{"formula": "Ti2Mo4Si5", "sg": "Ibam, orthorhombic", "xc": "r2SCAN meta-GGA", "real part of the dielectric function at 633 nm": 4.0, "Im(ε) at 633 nm": 23}
{"formula": "amorphous indium tin zinc zirconium oxide (In0.34Sn0.29Zn0.29Zr0.08O1.54)", "xc": "r²SCAN+rVV10", "remark": "a learned potential made the glass; this method failed its lab check; its conductivities tend to be low", "thermal conductivity (Allen-Feldman, 600 K) [W/(m K)]": 0.948}
{"formula": "Ca2Pd4CuGa3", "sg": "P-4m2, tetragonal", "xc": "r2SCAN meta-GGA", "elastic stiffness C11 [GPa]": 114, "elastic stiffness C12 [GPa]": 81.2, "elastic stiffness C13 [GPa]": 92.2, "elastic stiffness C33 [GPa]": 137, "elastic stiffness C44 [GPa]": 28.9, "elastic stiffness C66 [GPa]": 38.9}
{"formula": "KPd2O3", "sg": "R-3m, rhombohedral", "xc": "r2SCAN meta-GGA", "mean force-constant self-term for K [N/m]": 48, "mean force-constant self-term for Pd [N/m]": 388, "mean force-constant self-term for O [N/m]": 211}
{"formula": "Rb2PuO2Cl4", "sg": "C2/m", "case": "+1.6% biaxial strain in the (001) plane", "xc": "DFT (PBEsol)", "largest Pu–ligand distance in the first coordination shell [Å]": 1.748, "perpendicular strain ε_⊥ along the (001) normal [%]": -1.216}
{"formula": "Y6ZrN6F2", "sg": "R-3m, rhombohedral", "xc": "r²SCAN+rVV10", "magnetic moment per atom [μB/atom]": 0.00}
{"formula": "Sc2Au17", "sg": "R-3m", "xc": "r2SCAN meta-GGA", "Au–Au nearest-neighbor distance [Å]": 2.70, "distance between the nearest scandium and gold atoms [Å]": 3.10}
{"formula": "InBiS3", "sg": "Cmc21, orthorhombic", "xc": "HSE06+D3(BJ)", "calculated direct gap E_g,dir [eV]": 2.363, "hole effective mass (harmonic mean over directions) [m0]": 0.641, "lab value": "InBiS3 (Pnma): band gap = 1.3 eV (film, 500 nm, optical absorption)"}
{"formula": "Cd(VO)2(PO4)2", "sg": "P21/c", "xc": "r²SCAN+U", "energy above hull (E_hull) [meV/atom]": 0.0, "mass per unit volume [g cm⁻³]": 4.08}
{"formula": "ordered Cd0.6Mg0.4Te", "sg": "R3m, rhombohedral", "case": "+1.6% (0001) biaxial strain", "xc": "DFT (PBEsol)", "cell volume per atom [Å³/atom]": 34.5}
{"formula": "zinc-blende GeC", "xc": "the study of doping limits (r²SCAN, against HSE06's band edges)", "lowest Fermi level attainable by p-type doping, referenced to the VBM [eV]": -0.38, "n-type doping limit (E_CBM − E_F) [eV]": -1.06, "larger of the n-type and p-type doping limits [eV]": -0.38}
{"formula": "ordered AgAlTe0.5S1.5", "sg": "C2, monoclinic", "case": "hole carriers", "xc": "r²SCAN+SOC", "Seebeck coefficient S at T = 600 K and doping concentration 1e+18 cm⁻³ [μV/K]": 782, "Seebeck coefficient S at T = 600 K and doping concentration 1e+19 cm⁻³ [μV/K]": 584, "Seebeck coefficient S at T = 600 K and doping concentration 1e+20 cm⁻³ [μV/K]": 386, "Seebeck coefficient S at T = 600 K and doping concentration 1e+21 cm⁻³ [μV/K]": 190}
{"formula": "ordered TiZnGa0.5Al0.5", "sg": "P-6m2, hexagonal", "xc": "r2SCAN meta-GGA", "distance between the nearest zinc and aluminum atoms [Å]": 2.44, "distance between the nearest zinc and gallium atoms [Å]": 2.44, "distance between the nearest titanium and zinc atoms [Å]": 2.84}
{"formula": "B19 VPt", "xc": "r2SCAN meta-GGA", "V root mean square displacement (1D RMSD) at 0 K [Å]": 0.040, "Pt root mean square displacement (1D RMSD) at 0 K [Å]": 0.027}
{"formula": "Y6Zn5In", "sg": "Immm", "xc": "r2SCAN meta-GGA", "Bader partial charge averaged over Y sites [e]": 1.48, "Bader partial charge averaged over Zn sites [e]": -1.45, "Bader partial charge averaged over In sites [e]": -1.65}
{"formula": "SnGe7Se7Te", "sg": "Pmm2", "case": "neutral Se vacancy (site 4 of 5), 32-atom cell", "xc": "r2SCAN meta-GGA", "mean radial shift ⟨Δr⟩ of the defect's first neighbours (negative if inward) [Å]": -0.621}
{"formula": "Cr3Fe3GeAs2", "sg": "P-62m", "xc": "r2SCAN meta-GGA", "calculated band gap [eV]": 0.00}
{"formula": "BaHfP2O8", "sg": "P-3m1", "xc": "HSE06 hybrid DFT", "lattice constant a [Å]": 5.244, "length of lattice vector c [Å]": 7.570, "mass per unit volume [g cm⁻³]": 4.658, "⟨d_NN⟩ [Å]": 1.685}
{"formula": "Sc8SnSb5", "sg": "I-4, tetragonal", "xc": "r2SCAN meta-GGA", "remark": "metallic, and in good metals electrons carry most of the heat", "K/μ": 1.97, "longitudinal acoustic velocity [km s⁻¹]": 4.84, "transverse speed of sound [km s⁻¹]": 2.66, "mean sound speed [km s⁻¹]": 2.97, "T_D [K]": 308, "κ_ph,min [W/(m K)]": 0.69}
{"formula": "CsSnBO3", "sg": "P213, cubic", "xc": "r2SCAN meta-GGA", "number of electrons in occupied 5p states per Cs atom": 5.9, "centroid of the occupied Cs 5p PDOS (E_VBM = 0) [eV]": -7.86, "number of electrons in occupied 5s states per Sn atom": 1.5, "centroid of the occupied Sn 5s PDOS (E_VBM = 0) [eV]": -4.00, "number of electrons in occupied 5p states per Sn atom": 1.3, "centroid of the occupied Sn 5p PDOS (E_VBM = 0) [eV]": -2.61}
{"formula": "Ag2HgSiSe4", "sg": "I-42m, tetragonal", "case": "(100) face, 14.6-Å-thick slab", "xc": "WC", "surface electron affinity [eV]": 5.10}
{"formula": "ordered CdTe0.875Se0.125", "sg": "F-43m, cubic", "case": "cadmium 3d core state, reference: cadmium, in space group 194", "xc": "r2SCAN meta-GGA", "binding energy relative to the valence band maximum [eV]": 404.62, "core-level ΔE_b [eV]": -0.58, "core-level binding energy shift due to initial-state effects [eV]": -1.41, "final-state contribution to the core-level shift [eV]": 0.83}
{"formula": "scheelite-type BaWO4", "case": "uniaxial strain ε = -1.2% along [001]", "xc": "DFT (PBEsol)", "ΔE vs. the undeformed cell [meV/atom]": 0.579, "uniaxial stress σ (positive in tension) [GPa]": -0.702}
{"formula": "alpha-quartz SiO2", "case": "complex of a Li interstitial and a S-on-O substitution (Li_i–S_O)", "xc": "PBE0", "remark": "S_O–Li_i(+1) is lower with its parts further apart", "binding energy ((S_O-Li_i)^+1 formed from S_O^0 + Li_i^+1, > 0 is attractive) [eV]": -0.51}